{"compound": "trigonal GeS₂", "space_group": "No. 154", "method": "HSE06 hybrid DFT", "calculated smallest valence-to-conduction band gap at the same k-point [eV]": 2.845}
{"compound": "NaCl-type CsI", "method": "HSE06@PBE", "calculated smallest valence-to-conduction band gap at the same k-point [eV]": 4.942, "measured": "CsI (Pm-3m): band gap 6.37 eV"}
{"compound": "CdBr2", "system": "sheet, two layers, turned 180°, Br over a deeper Br", "method": "r2SCAN+D3(BJ)", "calculated smallest valence-to-conduction band gap at the same k-point [eV]": 3.750}
{"compound": "B1 ZnO", "method": "GW (G0W0 from PBEsol)", "calculated smallest valence-to-conduction band gap at the same k-point [eV]": 3.479, "measured": "ZnO (P63mc): band gap 3.4 eV"}
{"compound": "double perovskite Ba2CdWO6", "space_group": "Fm-3m", "method": "DFT (PBE)", "calculated smallest valence-to-conduction band gap at the same k-point [eV]": 3.291}
{"compound": "MgGeN2", "space_group": "P3m1", "system": "+0.8% biaxial strain in the (0001) plane", "method": "mBJ", "calculated smallest valence-to-conduction band gap at the same k-point [eV]": 1.170, "measured": "MgGeN2 (Pna21): band gap 4.28 eV (film, optical transmittance)"}
{"compound": "GeC", "space_group": "R-3m", "system": "+2.4% uniaxial strain along [0001]", "method": "RPBE", "calculated smallest valence-to-conduction band gap at the same k-point [eV]": 1.417}
{"compound": "tetragonal MgIn₂GeN₄", "space_group": "No. 82", "method": "HSE06@PBE", "calculated smallest valence-to-conduction band gap at the same k-point [eV]": 1.925}
{"compound": "rutile GeO₂", "space_group": "No. 136", "system": "under 4.5 GPa pressure", "method": "HSE03", "calculated smallest valence-to-conduction band gap at the same k-point [eV]": 3.007, "measured": "GeO2 (rutile, P42/mnm) at ambient pressure: band gap 4.68 eV"}
{"compound": "SnS₂", "system": "freestanding sheet", "method": "HSE06 hybrid DFT", "calculated smallest valence-to-conduction band gap at the same k-point [eV]": 2.694}
{"compound": "MoO3-II", "space_group": "P21/m", "method": "GLLB-SC", "calculated smallest valence-to-conduction band gap at the same k-point [eV]": 4.141, "measured": "MoO3 (orthorhombic alpha-MoO3, Pnma): smallest direct gap 3.2 eV (nanostructure, diffuse reflectance spectroscopy)"}
{"compound": "defect chalcopyrite CdGa₂S₄", "system": "under 1.5 GPa pressure", "method": "HSE03", "calculated smallest valence-to-conduction band gap at the same k-point [eV]": 3.251, "measured": "CdGa2S4 (I-4) at ambient pressure: smallest direct gap 3.44 eV (direct, optical absorption)"}
{"compound": "trigonal BeZnS₂", "space_group": "No. 156", "system": "+1% uniaxial deformation along [0001]", "method": "HSE06@PBE", "calculated smallest valence-to-conduction band gap at the same k-point [eV]": 4.376}
{"compound": "rock-salt MgSe", "system": "under +5.4% shear between [110] and [001]", "method": "GW (G0W0 from PBE)", "calculated smallest valence-to-conduction band gap at the same k-point [eV]": 3.569, "measured": "unstrained MgSe (zinc blende, F-43m): band gap 4.05 eV (300 K)"}
{"compound": "Sn₂SeS", "system": "freestanding sheet", "method": "HSEsol", "calculated smallest valence-to-conduction band gap at the same k-point [eV]": 1.536}
{"compound": "cubic Tl₃SbCl₆", "space_group": "No. 225", "method": "DFT (PBE)", "calculated smallest valence-to-conduction band gap at the same k-point [eV]": 1.494}